According to PET-OMAD, quasi-harmonic to first order, at constant pressure (on a structure that the potential relaxed and DFT didn't), hexagonal AsAuCa (space group P-62m, hexagonal) has a Cp at 300 K (MLIP) of 76.2 J/(mol K).
According to a learned potential, quasi-harmonic to first order, at constant pressure, on a structure that the potential relaxed and DFT didn't, Zr5Bi3As (space group P63/mcm) has a Cp at 300 K (MLIP) of 219.6 J/(mol K).
According to a learned potential, quasi-harmonic to first order, at constant pressure, on a structure that the potential relaxed and DFT didn't, monoclinic manganese tungstate (MnWO4) (space group P2/c, monoclinic) has a Cp at 300 K (MLIP) of 112.8 J/(mol K). In the lab, MnWO4 (P2/c) shows a heat capacity of 124.3 J/(mol K) (hübnerite, 298.15 K).
According to a learned potential, quasi-harmonic to first order, at constant pressure, on a structure that the potential relaxed and DFT didn't, hexagonal Laves phase Ir2Mg has a Cp at 300 K (MLIP) of 71.7 J/(mol K).
According to PET-MAD, quasi-harmonic to first order, at constant pressure (on a structure that the potential relaxed and DFT didn't), LaPO4 (space group P6222) has a Cp at 300 K (MLIP) of 105.0 J/(mol K). When LaPO4 (P21/c) is measured, the heat capacity is 101.3 J/(mol K) (298 K, calorimetry).
At the PET-OMAD, quasi-harmonic to first order, at constant pressure (on a structure that the potential relaxed and DFT didn't) level, tetragonal Na2Se4SiZn (space group I-42m, tetragonal) shows a Cp at 300 K (MLIP) of 196.8 J/(mol K).
According to a learned potential, quasi-harmonic to first order, at constant pressure, on a structure that the potential relaxed and DFT didn't, monoclinic CrHo2O6 (space group C2/c, monoclinic) has a Cp at 300 K (MLIP) of 175.5 J/(mol K).
At the PET-OMAD, quasi-harmonic to first order, at constant pressure (on a structure that the potential relaxed and DFT didn't) level, hexagonal HfSZr2 (space group P-6m2, hexagonal) shows a Cp at 300 K (MLIP) of 93.6 J/(mol K).
According to PET-OMAD, quasi-harmonic to first order, at constant pressure (on a structure that the potential relaxed and DFT didn't), orthorhombic BNNb2 (space group Cmcm, orthorhombic) has a Cp at 300 K (MLIP) of 76.4 J/(mol K).
According to a learned potential, quasi-harmonic to first order, at constant pressure, on a structure that the potential relaxed and DFT didn't, rhombohedral Ca4FeO5 (space group R-3m, rhombohedral) has a Cp at 300 K (MLIP) of 214 J/(mol K).
According to PET-OMAD, quasi-harmonic to first order, at constant pressure (on a structure that the potential relaxed and DFT didn't), rhombohedral IPSr2 (space group R-3m, rhombohedral) has a Cp at 300 K (MLIP) of 99.6 J/(mol K).
According to a learned potential, quasi-harmonic to first order, at constant pressure, on a structure that the potential relaxed and DFT didn't, orthorhombic Ge2ScZr (space group Cmcm, orthorhombic) has a Cp at 300 K (MLIP) of 94.0 J/(mol K).
At the a learned potential, quasi-harmonic to first order, at constant pressure, on a structure that the potential relaxed and DFT didn't level, hexagonal SbTl3Zr5 (space group P6_3/mcm, hexagonal) shows a Cp at 300 K (MLIP) of 221.4 J/(mol K).
At the a learned potential, quasi-harmonic to first order, at constant pressure, on a structure that the potential relaxed and DFT didn't level, monoclinic CaPdPrZn3 (space group Cm, monoclinic) shows a Cp at 300 K (MLIP) of 148.8 J/(mol K).
According to PET-OMat, quasi-harmonic to first order, at constant pressure (on a structure that the potential relaxed and DFT didn't), PrTeBr (space group P4/nmm) has a Cp at 300 K (MLIP) of 75.6 J/(mol K).
According to a learned potential, quasi-harmonic to first order, at constant pressure, on a structure that the potential relaxed and DFT didn't, skutterudite Os4P12Y has a Cp at 300 K (MLIP) of 359 J/(mol K).
According to a learned potential, quasi-harmonic to first order, at constant pressure, on a structure that the potential relaxed and DFT didn't, orthorhombic Ba2Bi2Zn (space group Ibam, orthorhombic) has a Cp at 300 K (MLIP) of 125.5 J/(mol K).
According to a learned potential, quasi-harmonic to first order, at constant pressure, on a structure that the potential relaxed and DFT didn't, cubic Rh3Sn7 (space group Im-3m, cubic) has a Cp at 300 K (MLIP) of 245 J/(mol K).
According to a learned potential, quasi-harmonic to first order, at constant pressure, on a structure that the potential relaxed and DFT didn't, Cu3Sb (space group P63/mmc) has a Cp at 300 K (MLIP) of 100.8 J/(mol K). When Cu3Sb (phase not stated) is measured, the heat capacity is 100 J/(mol K) (290 to 373 K, mean over 17-100 C).
According to PET-OMAD, quasi-harmonic to first order, at constant pressure (on a structure that the potential relaxed and DFT didn't), cubic BiCdLi (space group F-43m, cubic) has a Cp at 300 K (MLIP) of 73.5 J/(mol K).
At the a learned potential, quasi-harmonic to first order, at constant pressure, on a structure that the potential relaxed and DFT didn't level, MoAg4Zn5 (space group P4/mmm) shows a Cp at 300 K (MLIP) of 249 J/(mol K).
According to PET-OMAD, quasi-harmonic to first order, at constant pressure (on a structure that the potential relaxed and DFT didn't), rhombohedral NaPd3Se2Tl (space group R-3m, rhombohedral) has a Cp at 300 K (MLIP) of 175.0 J/(mol K).
According to PET-OMat, quasi-harmonic to first order, at constant pressure (on a structure that the potential relaxed and DFT didn't), tetragonal RbCrF3 perovskite (space group I4/mcm) has a Cp at 300 K (MLIP) of 122.0 J/(mol K).
According to PET-MAD, quasi-harmonic to first order, at constant pressure (on a structure that the potential relaxed and DFT didn't), cubic lanthanum hexaboride (LaB6) (space group Pm-3m, cubic) has a Cp at 300 K (MLIP) of 109.2 J/(mol K). As measured, it has a heat capacity of 96.9 J/(mol K) (298.15 K).
At the a learned potential, quasi-harmonic to first order, at constant pressure, on a structure that the potential relaxed and DFT didn't level, tetragonal CaCd3Ge4P8 (space group P-4, tetragonal) shows a Cp at 300 K (MLIP) of 355 J/(mol K).
At the a learned potential, quasi-harmonic to first order, at constant pressure, on a structure that the potential relaxed and DFT didn't level, orthorhombic ErGa2 (space group Imma, orthorhombic) shows a Cp at 300 K (MLIP) of 73.8 J/(mol K).
At the a learned potential, quasi-harmonic to first order, at constant pressure, on a structure that the potential relaxed and DFT didn't level, MnZnB4 (space group Pbam) shows a Cp at 300 K (MLIP) of 100.8 J/(mol K).
At the a learned potential, quasi-harmonic to first order, at constant pressure, on a structure that the potential relaxed and DFT didn't level, Lu3Nb2C5 (space group R-3m) shows a Cp at 300 K (MLIP) of 199 J/(mol K).
At the a learned potential, quasi-harmonic to first order, at constant pressure, on a structure that the potential relaxed and DFT didn't level, cubic Hg3IrTm4 (space group Im-3m, cubic) shows a Cp at 300 K (MLIP) of 202.4 J/(mol K).
At the PET-OMat, quasi-harmonic to first order, at constant pressure (on a structure that the potential relaxed and DFT didn't) level, cubic Ho2InLi (space group Fm-3m, cubic) shows a Cp at 300 K (MLIP) of 96.4 J/(mol K).
According to PET-OMat, quasi-harmonic to first order, at constant pressure (on a structure that the potential relaxed and DFT didn't), tetragonal CaIrSi3 (space group I4mm, tetragonal) has a Cp at 300 K (MLIP) of 114.0 J/(mol K).
According to a learned potential, quasi-harmonic to first order, at constant pressure, on a structure that the potential relaxed and DFT didn't, hexagonal AgPd3Sr2 (space group P6_3/mmc, hexagonal) has a Cp at 300 K (MLIP) of 149.4 J/(mol K).